First-principles data

rock-salt barium monoselenide, at 1 GPa | PBEsol | lattice constant a 6.506 Å | density 5.217 g/cm³ | mean distance to the nearest neighbour 3.253 Å | shortest distance from Se to its first shell of neighbours 3.253 Å | longest distance from Se to its first shell of neighbours 3.253 Å | change in volume -2.324 %; vs measured: BaSe (B1, Fm-3m) at ambient pressure: density 5.02 g/cm³; BaSe (rock-salt, Fm-3m) at ambient pressure: a = 6.62 Å
HgAs<sub>2</sub>O<sub>6</sub> in P-31m | PBEsol | lattice constant a 4.907 Å | lattice constant c 5.009 Å | density 7.097 g/cm³ | mean distance to the nearest neighbour 1.911 Å; vs measured: a = 4.85, c = 4.985 Å (293 K, diffraction)
rock-salt BaS in Fm-3m, at 4 GPa | PBEsol | lattice constant a 6.189 Å | density 4.747 g/cm³ | mean distance to the nearest neighbour 3.094 Å | shortest distance from S to its first shell of neighbours 3.094 Å | longest distance from S to its first shell of neighbours 3.094 Å | change in volume -7.039 %; vs measured: BaS (Fm-3m) at ambient pressure: density 4.33 g/cm³ (x-ray); BaS (NaCl type (B1), Fm-3m) at ambient pressure: a = 6.36 Å
TaNbN<sub>2</sub> (tantalum niobium nitride) in P-6m2, +3% biaxial strain in the (11-20) plane | PBE | lattice constant a 3.031 Å | lattice constant c 5.766 Å | density 11.19 g/cm³ | mean distance to the nearest neighbour 2.234 Å | shortest distance from N to its first shell of neighbours 2.231 Å | longest distance from N to its first shell of neighbours 2.288 Å
intermetallic Na<sub>2</sub>Au<sub>3</sub> in Immm | PBE | lattice constant a 4.796 Å | lattice constant b 5.542 Å | lattice constant c 8.715 Å | density 9.132 g/cm³ | mean distance to the nearest neighbour 2.857 Å | shortest distance between two atoms 2.692 Å
K<sub>4</sub>ZnAs<sub>2</sub> (potassium zinc arsenide) in R-3m, +1% biaxial strain in the (0001) plane | PBEsol | lattice constant a 5.744 Å | lattice constant c 26.62 Å | density 2.433 g/cm³ | mean distance to the nearest neighbour 2.901 Å | shortest distance from Zn to its first shell of neighbours 2.291 Å | longest distance from Zn to its first shell of neighbours 2.291 Å; vs measured: unstrained K4ZnAs2 (R-3m): a = 5.753, c = 26.866 Å (293 K, diffraction)
LuNiP (lutetium nickel phosphide) in F-43m | PBEsol | lattice constant a 5.792 Å
TaNbC<sub>2</sub> (tantalum niobium carbide) in P-3m1 | PBEsol | lattice constant a 3.111 Å | lattice constant c 5.524 Å | density 10.68 g/cm³ | mean distance to the nearest neighbour 2.259 Å
GaIn<sub>6</sub>PAs<sub>6</sub> in Imm2 | PBE | lattice constant a 4.311 Å | lattice constant b 4.311 Å | lattice constant c 42.64 Å | density 5.193 g/cm³ | mean distance to the nearest neighbour 2.626 Å | shortest distance from As to its first shell of neighbours 2.544 Å
cristobalite-type boron arsenate | r²SCAN | lattice constant a 4.496 Å | lattice constant c 6.824 Å | density 3.606 g/cm³ | mean distance to the nearest neighbour 1.508 Å | shortest distance from B to its first shell of neighbours 1.471 Å | longest distance from B to its first shell of neighbours 1.471 Å; vs measured: a = 4.458, c = 6.796 Å, density 3.642 g/cm³
rock-salt niobium(IV) carbide, +0.8% biaxial strain in the (111) plane | PBEsol | lattice constant a 4.465 Å | density 7.830 g/cm³ | mean distance to the nearest neighbour 2.232 Å | shortest distance from Nb to its first shell of neighbours 2.232 Å | longest distance from Nb to its first shell of neighbours 2.232 Å | strain normal to the (111) plane -0.587 %; vs measured: unstrained NbC (face centered cubic, Fm-3m): a = 4.47 Å; unstrained NbC (rock-salt, Fm-3m): density 7.6 g/cm³
Pt<sub>2</sub>SeTe, 2D sheet, two layers, parallel, Se over Pt | PBE+D3(BJ) | lattice constant a 3.836 Å | mean distance to the nearest neighbour 2.529 Å | height between the outermost atoms 10.85 Å | spacing of the two layers' centres 6.875 Å